potassium hydroxide (KOH) (P2<sub>1</sub>/c) by r2SCAN+rVV10 => formation energy per atom -1.5 eV/atom [experiment: KOH (monoclinic, P21/m): formation enthalpy -424.7 kJ/mol, or -1.467 eV/atom (298.15 K)]
Bi<sub>2</sub>MgSr<sub>2</sub> (Cmc2<sub>1</sub>), electrons in the conduction band by r2SCAN with spin–orbit coupling (remark: The undoped crystal's own electrons and holes change the coefficient by 10 μV/K or more up to 10¹⁸ per cm³ at 600 K and up to 10¹⁹ at 900 K, and the second set's often at heavier doping and lower temperature too. Those values hang on the gap, and on giving electrons and holes the same relaxation time. r2SCAN usually makes a gap too narrow. HSE06 gives these bands a gap of 0.47 eV) => Seebeck coefficient S at room temperature and doping concentration 1e+18 cm⁻³ -392 μV K⁻¹, Seebeck coefficient S at room temperature and doping concentration 1e+19 cm⁻³ -202 μV K⁻¹, Seebeck coefficient S at room temperature and doping concentration 1e+20 cm⁻³ -61 μV K⁻¹
MgZr(SO4)3 (R3c), electrons by HSE06 with spin–orbit coupling => peak thermoelectric power factor per relaxation time at room temperature 8.4 ×10¹⁰ W/(m K² s), peak thermoelectric power factor per relaxation time at 600 K 7.3 ×10¹⁰ W/(m K² s), peak thermoelectric power factor per relaxation time at 900 K 6.4 ×10¹⁰ W/(m K² s)
Sn<sub>2</sub>BaS<sub>5</sub> (Pccn), electrons in the conduction band by r2SCAN with spin–orbit coupling => Seebeck coefficient S at T = 600 K and doping concentration 1e+18 cm⁻³ -558 μV K⁻¹, Seebeck coefficient S at T = 600 K and doping concentration 1e+19 cm⁻³ -364 μV K⁻¹, Seebeck coefficient S at T = 600 K and doping concentration 1e+20 cm⁻³ -201 μV K⁻¹, Seebeck coefficient S at T = 600 K and doping concentration 1e+21 cm⁻³ -102 μV K⁻¹
NiIrMnTi (P4<sub>2</sub>/mmc) by GGA-PBEsol (remark: doubtful: it relaxed to a cell whose proportions differ from the given one's by over 8%) => bulk modulus 214 GPa
TlCuSe<sub>2</sub> (P-4m2) by GGA-PBEsol => atomic volume 25 Å^3/atom [experiment: TlCuSe2 (I-42d): volume 24.81 Å³/atom (diffraction)]
Sc<sub>10</sub>Ge<sub>3</sub>Te<sub>3</sub> (P-62m) by r2SCAN+rVV10 => elongation of the Wulff shape 1, flatness of the Wulff construction 1.12, area fraction of the dominant facet family in the Wulff shape 44 %, mean surface energy of the equilibrium morphology 1.166 J m⁻², E<sub>f</sub> of a 5 nm nanoparticle -0.755 eV/atom, particle sphericity from the Wulff construction 0.94
Ir<sub>7</sub>Mg<sub>4</sub>As<sub>6</sub> (Im-3m) by r²SCAN => mean linear thermal expansivity at 1000 K 11.5 ppm/°C, mean linear thermal expansivity at 1300 K 11.6 ppm/°C
Sc2HfB6 (P6/mmm), (10-10) surface, 9.4 Å film by HSE12 => theoretical electronic band gap 0.0 eV
Zn7Cu (Fmmm), -4.5% biaxial strain in the (010) plane, other dimensions held by r2SCAN+D3(BJ) (remark: doubtful: the k-mesh, or the interpolation on it, may be too coarse) => density of electronic states g(E) within roughly 0.2 eV on either side of the Fermi level 0.259 states/eV per atom
platinum ditelluride (PtTe<sub>2</sub>) (P6<sub>3</sub>mc) by r2SCAN+rVV10 => density of electronic states at ε<sub>F</sub> 0.31 per eV per atom
Ta<sub>2</sub>Ti<sub>22</sub>O<sub>49</sub> (Pmm2), neutral O-site vacancy, O-rich growth conditions by r2SCAN+U => defect formation energy 0.3 eV
Au<sub>2</sub>Pd<sub>9</sub>Zr (P4/mmm) by r²SCAN => Im ε<sub>inter</sub> at ħω = 3 eV 13, Im ε<sub>inter</sub> at ħω = 5 eV 6.5
bismuth manganite (BiMnO<sub>3</sub>) (Pnma) by r2SCAN+U and HSE06 => largest ω<sub>LO</sub> among the polar modes 661 cm-1
Fm-3m Ir2P(100) on R-3m MgB9N(0001) by r2SCAN+rVV10 (remark: this method failed a lab check: work of separation) => W<sub>sep</sub> 4.53 J m⁻²
Al<sub>2</sub>Pd<sub>3</sub>Y (P6/mmm) by r²SCAN => unscreened free-electron (Drude) plasma energy 5.62 eV, minimum principal-axis bare plasma energy ħω_p,min 3.99 eV, lowest plasmon energy ħω_pl 3.19 eV, width of the transparency window above the plasmon 0.00 eV, localized surface plasmon resonance quality factor −ε<sub>1</sub>/ε<sub>2</sub> at 633 nm 0.57, solar-weighted absorptance of an optically thick sample 37 %
InTe (P63/mmc), temperature: 300, bands: hse06, carriers: electrons, doping: 19 by phonons at Γ and the response to a field (r2SCAN+rVV10) => static permittivity entered in the AMSET transport calculation 10.4, effective polar phonon energy 21 meV
Bi11Co2O20 (P1) by r2SCAN+U => atomic volume 16 Å^3/atom
(110) CuTb2Ge4O12 surface (P-1), outermost layer O, subsurface GeO, O and O by r²SCAN (remark: 4f moments left out) => sphere-integrated magnetisation of the outermost copper atoms 0.68 μB
Sn<sub>6</sub>Pt<sub>2</sub>Ni (I4/mmm) by r²SCAN => rigidity modulus 31 GPa, E-modulus 84 GPa
LaTcRuSi2 (I-4m2) by r²SCAN => bulk modulus 113 GPa
BiAuCaSr (F-43m) by r2SCAN+rVV10 => atomic volume 29 Å^3/atom
Pb<sub>3</sub>Ge<sub>2</sub>Sn (I-4m2), ε<sub>biax</sub> = -1.5% in the (001) plane by r²SCAN => a 4.457 angstrom, c-axis lattice parameter 20.30 angstrom, crystal density 7.293 g/cm³, average distance from each atom to its closest neighbor 2.757 angstrom, shortest Ge–neighbor distance in the first coordination shell 2.693 angstrom, distance from Ge to its farthest first-shell neighbor 2.748 angstrom
Ga<sub>3</sub>Cs<sub>5</sub>Se<sub>7</sub> (C2/m) by r2SCAN+rVV10 => bulk modulus 18 GPa
NiMgRb<sub>2</sub>H<sub>6</sub> (P-3m1) by r²SCAN => formation energy per atom -0.3 eV/atom
NiCoTi<sub>6</sub> (I4/mmm) by r²SCAN => average Co spin magnetic moment within the atomic sphere 1.31 μB
Na<sub>2</sub>KAsBr<sub>6</sub> (R3) by r2SCAN+rVV10 => energy above the convex hull 57 meV/atom, cohesive energy 2.77 eV/atom, crystal density 3.45 g/cm³
quartz (silica) (P3<sub>2</sub>21), O-site vacancy complexed with As at the Si position by HSE (remark: the host may rearrange around As_Si–v_O(+2); As_Si–v_O(+2) may not be converged; the host may rearrange around As_Si–v_O(+1)) => trap level E<sub>t</sub> − E<sub>v</sub> (2+/+) 0.48 eV, trap depth E<sub>c</sub> − E<sub>t</sub> (2+/+) 7.30 eV
Be<sub>2</sub>Co (I4/mmm) by r²SCAN => bulk modulus 179 GPa
CoPt3Bi8 (P2/m) by r2SCAN+rVV10 => DOS at E<sub>F</sub> with SOC 0.33 per eV per atom
Sn<sub>2</sub>La<sub>6</sub>NF (Fm-3m) by r2SCAN+rVV10 => electric field gradient (EFG) V<sub>zz</sub> at fluorine nuclei 0.00 ×10²¹ V/m²
Pt<sub>3</sub>Zn<sub>2</sub>O<sub>8</sub> (P4<sub>3</sub>32) by HSE => formation energy per atom -0.8 eV/atom